compound, space group, functional, result, lab value
rhombohedral NiGa2SnO6, #146, HSE06 hybrid DFT, magnitude of the largest Ni magnetic moment within atomic spheres 1.72 Bohr magnetons, -
Ca2Fe2Si5O14(OH), P-1, HSE06 hybrid DFT, magnitude of the largest Fe magnetic moment within atomic spheres 4.05 Bohr magnetons; magnitude of the largest O magnetic moment within atomic spheres 0.10 Bohr magnetons, -
hexagonal Ba3ZnIr2O9, #194, HSE06 hybrid DFT, magnitude of the largest Ir magnetic moment within atomic spheres 0.40 Bohr magnetons; magnitude of the largest O magnetic moment within atomic spheres 0.14 Bohr magnetons, -
rhombohedral ZrTi4Te8, #166, HSE06 hybrid DFT, magnitude of the largest Ti magnetic moment within atomic spheres 0.86 Bohr magnetons, -
orthorhombic CuMg3O4, #65, HSE06 hybrid DFT, magnitude of the largest Cu magnetic moment within atomic spheres 0.76 Bohr magnetons, -
C10H12Br2CuN4O2, P-1, HSE06 hybrid DFT, magnitude of the largest Cu magnetic moment within atomic spheres 0.64 Bohr magnetons, -
monoclinic ZnFe3(P2O7)2, #14, HSE06 hybrid DFT, magnitude of the largest Fe magnetic moment within atomic spheres 3.45 Bohr magnetons, -
rhombohedral MgV(CO3)2, #148, HSE06 hybrid DFT, magnitude of the largest V magnetic moment within atomic spheres 2.32 Bohr magnetons, -
monoclinic CaCrO3, #15, HSE06 hybrid DFT, magnitude of the largest Cr magnetic moment within atomic spheres 1.64 Bohr magnetons, "CaCrO3 (orthorhombic GdFeO3-type perovskite, Pnma): ordered moment = 1.38 μB (powder, for Cr, 1.8 K, zero-field muon spin rotation)"
RbBa2MnCl8, P-1, HSE06 hybrid DFT, magnitude of the largest Mn magnetic moment within atomic spheres 3.75 Bohr magnetons, -
monoclinic IrWO6, #14, HSE06 hybrid DFT, magnitude of the largest Ir magnetic moment within atomic spheres 0.98 Bohr magnetons; magnitude of the largest O magnetic moment within atomic spheres 0.17 Bohr magnetons, -
tetragonal NiFeTeO6, #102, HSE06 hybrid DFT, magnitude of the largest Fe magnetic moment within atomic spheres 4.00 Bohr magnetons; magnitude of the largest Ni magnetic moment within atomic spheres 1.10 Bohr magnetons, -